Calculated properties

HSE12s run on ordered In0.5Ga0.5N (space group No. 166) finished: theoretical band gap = 1.89 eV [experiment: In0.5Ga0.5N (alloy, wurtzite, P63mc): band gap = 1.75 eV (film, 295 K, optical absorption)]
DFT-HSE06 run on BaAgTeBr (space group No. 129) finished: theoretical band gap = 1.60 eV
HISS run on BaSrZn4 (space group Imm2) finished: theoretical band gap = 0.00 eV
B3PW91 run on SiZr2TiO8 (space group No. 35) finished: theoretical band gap = 4.13 eV
SOGGA run on In2Ge2S7 (space group No. 227) finished: theoretical band gap = 0.00 eV
DFT-HSE06 run on AlPtS2 (space group No. 166) finished: theoretical band gap = 0.00 eV
DFT-HSE06 run on Ge15TcTe8Se8 (space group No. 1) finished: theoretical band gap = 0.77 eV
DFT-HSE06 run on K5NaCl6 (space group No. 12) finished: theoretical band gap = 6.53 eV
DFT-HSE06 run on Mg3Sc4Cu (space group P4/mmm) finished: theoretical band gap = 0.00 eV
DFT-r2SCAN run on Co2Zn2Ge (space group P4/mbm) finished: theoretical band gap = 0.00 eV
DFT (LDA) run on MgRuIrSn (space group No. 216) finished: theoretical band gap = 0.00 eV
DFT-HSE06 run on B1 rubidium iodide finished: theoretical band gap = 4.84 eV [experiment: band gap = 6.37 eV]
DFT-HSE06 run on Ga0.244Al0.756Sb (space group F-43m), random alloy finished: theoretical band gap = 1.66 eV
PBE0 run on CH2ClI (space group Pna21), -0.5% biaxial strain in the (001) plane finished: theoretical band gap = 5.35 eV
DFT-HSE06 run on C16H16N2O (space group P-1) finished: theoretical band gap = 2.99 eV
DFT-HSE06 run on Rb2HgBrCl3 (space group Immm) finished: theoretical band gap = 2.13 eV
GW (G₀W₀@r2SCAN) run on Sr3MgPdO6 (space group R-3c) finished: theoretical band gap = 4.44 eV
DFT-r2SCAN run on Ba2NbN3 (space group No. 64) finished: theoretical band gap = 2.29 eV
HISS run on HfTi2MoN4 (space group No. 156) finished: theoretical band gap = 0.00 eV
DFT-r2SCAN run on Cr8GaGe3C4 (space group No. 25) finished: theoretical band gap = 0.00 eV
DFT-HSE06 run on RbGeB3O7 (space group Pna21) finished: theoretical band gap = 6.70 eV
DFT-PBEsol run on GdP (space group Fm-3m), (001) surface, 11.3 Å film finished: theoretical band gap = 0.00 eV
HISS+SOC run on AgCuGa2 (space group No. 119) finished: theoretical band gap = 0.00 eV
SOGGA11-X run on Cd3ZnS2Te2 (space group No. 25) finished: theoretical band gap = 3.13 eV